Formula	Symmetry	System	Functional	Remark	Formation energy from the elements [eV per atom]	observed
Ti4Te5	C2/m	no spin	r2SCAN+rVV10	-	-0.83	-
SrPu2Se4	Cmcm	-	r2SCAN+rVV10	-	-2.02	-
Ta5Pt	C2/m	-	r²SCAN	-	-0.30	-
NiPt	Cmm2	-	r²SCAN	-	-0.08	NiPt (P4/mmm): formation enthalpy = -19 kJ/mol (298 K, calorimetry)
MgPb4S4Se	C2/m	-	rVV10	doubtful: it includes the strain energy of another functional's geometry	-0.80	-
CdSiS3	R-3	-	rVV10	-	-0.58	-
Mn2Pd8Sn	C2/m	-	r²SCAN	-	-0.42	-
Ba2Ag5In5	Amm2	-	r²SCAN	-	-0.30	-
Rb2NbS3	P-1	-	r2SCAN+rVV10	-	-1.42	-
Ba2In2Se5	Pbca	-	r²SCAN	-	-1.52	-
InGa7O12	P-1	-	r2SCANh	-	-2.07	-
Cu3NiO5	C2/c	-	HSE06	-	-0.64	-